First-principles data

DFT (r2SCAN) run on ScPd8Al2 in Immm finished: bulk modulus = 157 GPa
DFT (PBEsol) run on C5NbSi4 in I-4 finished: lowest optical phonon at the zone centre (negative if imaginary) = 153.9 cm⁻¹
r2SCAN, at 300 K with vibrations run on ZB gallium(III) arsenide finished: volume = 22.9 Å³ per atom [measured: volume = 22.59 Å³/atom (diffraction)]
r2SCAN+rVV10 run on Ba2ZnHfTe5 in Cmc21 finished: energy of formation = -1.36 eV per atom